DFT results

According to r2SCAN, quasi-harmonic to first order, at constant pressure, with the electrons' part, if any, NiP3 in Im-3 has a heat capacity at constant pressure at 300 K (r2SCAN) of 86.8 J/(mol K).
At the GGA-PBEsol level, AlB2-type niobium diboride (NbB2) (at 6 GPa) shows a min. optical phonon freq. at Γ (imag. as negative) of 450.6 cm^-1, an α_V/3 (300 K) of 5.038 ppm/°C, a linear thermal expansion coefficient perpendicular to the c axis at 300 K of 2.717 ppm/°C, a c-axis coefficient of thermal expansion (CTE) at 300 K of 9.681 ppm/°C, an average Grüneisen parameter at 300 K of 1.651 and a constant-pressure heat capacity (Cp) at 300 K of 48.48 J/(mol K). In the lab, NbB2 (P6/mmm) at ambient pressure shows a linear thermal expansion coefficient of 8 10⁻⁶/K (300 to 1300 K), a linear thermal expansion coefficient of 5.51 10⁻⁶/K (polycrystal, in the basal plane, 298 to 1023 K, high-temperature X-ray diffraction) and a linear thermal expansion coefficient of 8.5 10⁻⁶/K (powder, along c, 300 K, high-temperature X-ray diffraction). In the lab, NbB2 (hexagonal, P6/mmm) at ambient pressure shows a heat capacity of 48 J/(mol K).
At the PBEsol, quasi-harmonic to first order, at constant pressure level, As1 Nb1 Si1 in #129 shows an isobaric heat capacity C_p at 300 K (PBEsol) of 67.2 J/(mol K).
At the GGA-PBEsol level, Al1 In2 Sc1 in #123 shows an α_V/3 (300 K) of 17.20 ppm/°C, an average Grüneisen parameter at 300 K of 1.907, a constant-pressure heat capacity (Cp) at 300 K of 99.00 J/(mol K) and a 298.15 K entropy of 143.80 J/(mol K).
According to r2SCAN, harmonic, Ba2 I6 Sr1 in #147 has an upper-to-lower edge frequency ratio of the lowest phonon band gap (r2SCAN, 1 if no gap) of 1, a zero-point energy (r2SCAN) of 12.9 meV/atom, a r2SCAN phonon entropy S_ph(298 K) of 487.8 J/(mol K) and a harmonic phonon specific heat C_ph at 298 K using the r2SCAN functional of 222.3 J/(mol K).
According to PBEsol with the coupling to phonons, B2 La1 Rh3 in #191 has a Sommerfeld coefficient of 12.40 mJ/(mol K²). Measurements on it find a Sommerfeld coefficient of 11.82 mJ/(mol K²) (from the heat capacity, on a polycrystal).
According to PET-MAD, harmonic (on a structure that the potential relaxed and DFT didn't), Cl6 O4 S3 in #5 has an upper-to-lower edge frequency ratio of the lowest phonon band gap (machine-learning potential, 1 if no gap) of 1.06, a zero-point energy from a machine-learned potential of 59.3 meV/atom, a vibrational contribution to the entropy at T = 298 K (ML potential) of 380 J/(mol K) and a harmonic heat capacity at 298 K by a learned potential of 257 J/(mol K).
At the a learned potential, harmonic, at constant volume, on a structure that the potential relaxed and DFT didn't level, Cl2 F1 Ti1 in #131 shows a harmonic heat capacity at 298 K by a learned potential of 87.6 J/(mol K).
At the r2SCAN+rVV10, harmonic, at constant volume level, Li1 Sc1 Se1 Te1 in #156 shows a harmonic phonon specific heat C_ph at 298 K using the r2SCAN functional of 92.8 J/(mol K).
At the PBEsol, quasi-harmonic to first order, at constant pressure, with the electrons' part, if any level, NaCl-type praseodymium monobismuthide (PrBi) shows an isobaric heat capacity C_p at 300 K (PBEsol) of 50.0 J/(mol K).
According to PBEsol, quasi-harmonic to first order, at constant pressure, with the electrons' part, if any, Ca4MgRh6Sb6 in Im-3m has an isobaric heat capacity C_p at 300 K (PBEsol) of 413 J/(mol K).
According to PBEsol, harmonic, Ga1 H2 Na2 Zn1 in #160 has a PBEsol first phonon gap edge ratio (upper/lower, 1 if gapless) of 1.11, a ZPE (PBEsol) of 65.3 meV/atom and a vibrational contribution to the entropy at T = 298 K from DFT-PBEsol of 162.6 J/(mol K).